DFT results

We ran DFT (r2SCAN) on a neutral vacancy on the Ga sublattice (V(Ga)) in Ga3RuSm2 (P6_3/mmc) (Ga-rich growth conditions) and found that its formation energy is 2.49 eV.

When WF5 (C2/c) is calculated with r²SCAN+U+rVV10, the volume is 13.1 Å³ per atom.

When Y3NbO7 (P-1) is calculated with DFT (r2SCAN), the hole mass (at 17° from b) is 1.9 m_e, the hole mass (at 12° from c) is 5.9 m_e and the hole mass (at 18° from the normal to the bc plane) is 12 m_e.

When Pd2BaSb2 (I4/mmm) is calculated with r²SCAN+rVV10, the interband ε2 (3 eV) is 6.3 and the interband ε2 (5 eV) is 7.0.

We ran HSE06+SOC on free holes in InLaSe2 (Amm2) and found that its Seebeck coefficient at 900 K (doping 1e+18 per cm³) is 56 μV/K, its Seebeck coefficient at 900 K (doping 1e+19 per cm³) is 163 μV/K and its Seebeck coefficient at 900 K (doping 1e+20 per cm³) is 173 μV/K.

When ordered CdSe0.75Te0.25 (R3m) is calculated with DFT (PBEsol), the volume is 29.7 Å³ per atom.

We ran PET-MAD-S 1.6 (machine-learned potential) on CsRbIBr (Imm2) and found that its transverse speed of sound in a polycrystal is 1.194 km/s and its elastic Debye temperature is 107.9 K.

We ran DFT-LDA on C14H10N4O4 (P-1) (pressurized to 0.5 GPa) and found that its calculated smallest direct gap is 2.422 eV.

We ran DSH+SOC on tetragonal double perovskite GaSr2SbO6 and found that its calculated band gap is 4.65 eV. Experiment gives GaSr2SbO6 (I4/m) a band gap of 3.52 eV (powder, 295 K, diffuse reflectance).

When V2Cu3Tl3S8 (C2) is calculated with DFT (r2SCAN), the calculated least direct gap is 1.40 eV and the calculated band gap with spin-orbit coupling is 1.18 eV.

When MgFeSe2O8 (I-4m2) is calculated with r²SCAN+U, the isochoric specific heat at 298 K is 0.604 J/(g K).

We ran DFT (r2SCAN) on AlTa4Si (I422) and found that its shear modulus is 125 GPa, its Young's modulus is 312 GPa, its Poisson ratio is 0.25, its density is 13.1 g/cm³, its hydrostatic bulk modulus is 209 GPa and its universal anisotropy index is 0.38.

When Pb4GeCSn2 (R3m) is calculated with hybrid DFT (HSE06), the volume is 32.0 Å³ per atom.

When Ti2Rh5Pt (Pbam) is calculated with DFT (r2SCAN), the unscreened plasma energy of free electrons is 5.37 eV, the least unscreened plasma energy over polarisations is 5.14 eV, the lowest plasmon is 9.69 eV, the sunlight absorbed by an opaque piece is 34 %, the daylight through a 10 nm film is 9 % and the width of hyperbolic range is 0.00 eV.

When orthorhombic Fe3Al2Si4(001) deposited on monoclinic bismuth diselenide (10-1) is calculated with r²SCAN+rVV10 (remark: this method failed a lab check: work of separation), the work of separation is 2.23 J/m².

We ran DFT (r2SCAN) on CoFe2Mn2 (11-23) (R-3m) and found that its surface energy is 2.11 J/m².

When scheelite-type AgTcO4 (I41/a) is calculated with DFT (r2SCAN), the lattice thermal conductivity in its best direction at 300 K by the Boltzmann equation in r2SCAN is 0.98 W/(m K).

We ran DFT (r2SCAN) on Ga2Zn3Ca (Immm) and found that its colour CIELAB (L*) is 85, its colour CIELAB (a*) is -1, its colour CIELAB (b*) is -1 and its colour CIELAB (C*) is 2.

When Cs3PuCl7 (Cm) is calculated with r²SCAN+rVV10 shifted to the HSE06 gap, the calculated onset above band gap is 0.04 eV, the onset of direct absorption at 10 per μm is 3.75 eV, the direct absorption at 589 nm is 0.00 per μm and the efficiency of an ideal solar cell 0.5 μm thick by direct absorption is 9.7 %.

When Sn3ZnLa4 (Pmm2) is calculated with DFT (r2SCAN), the electrons per atom (filled shells, Sn 5s) is 1.4, the band centre from the Fermi level (filled shells, Sn 5s) is -7.26 eV, the electrons per atom (filled shells, Sn 5p) is 2.9 and the band centre from the Fermi level (filled shells, Sn 5p) is -1.97 eV.

When TlBiS2 (R3m) is calculated with DFT (PBEsol), the lowest optical phonon at the zone centre (negative if imaginary) is 41.55 cm⁻¹.

We ran hybrid DFT (HSE06) on wolframite-type magnesium tungstate and found that its calculated least direct gap is 4.94 eV, its calculated band gap with spin-orbit coupling is 4.87 eV and its calculated least direct gap with spin-orbit coupling is 4.93 eV. In experiments on it, the band gap is 4.06 eV (wolframite, monoclinic) and the band gap is 4.06 eV (wolframite, direct, optical absorption).

We ran r²SCAN+U on LiMgCrP2O8 (Cm) and found that its shear modulus is 79 GPa and its Young's modulus is 194 GPa.

When CdCa26O27 (Fm-3m) is calculated with r²SCAN0, the density is 3.59 g/cm³ and the energy above competing phases is 0 meV/atom.

When V3Ga2Na3O12 (C2/c) is calculated with r²SCAN+U, the density is 3.82 g/cm³ and the energy above competing phases is 3 meV/atom.

We ran r²SCAN+rVV10 on InPd5Se2 (I4/mmm) and found that its colour CIELAB (L*) is 82, its colour CIELAB (a*) is 2, its colour CIELAB (b*) is 3 and its colour CIELAB (C*) is 3.

We ran DFT (r2SCAN) on Ti4ZnC2Bi (P-6m2) and found that its elastic constant (C11) is 263 GPa, its elastic constant (C12) is 92.3 GPa, its elastic constant (C13) is 58.8 GPa, its elastic constant (C33) is 202 GPa and its elastic constant (C44) is 61.6 GPa.

When Y2TeSe (R-3m) is calculated with r²SCAN+rVV10, from the Fermi surface, the mean plasma frequency is 3.28 eV.

When Rh3BaP2 (C2/m) is calculated with DFT (r2SCAN), the resistivity times mean free path along worst axis is 54.9 ×10⁻¹⁶ Ω m².

We ran DFT (r2SCAN) on Ti3CS3 (P2_1/m) and found that its bulk modulus is 89 GPa.

When Na2UO2(BO3) (Cmcm) is calculated with hybrid DFT (HSE06), the calculated band gap is 3.56 eV.

We ran DFT (r2SCAN) on SnIn2O5 (Cmcm) and found that its isochoric specific heat at 298 K is 0.362 J/(g K).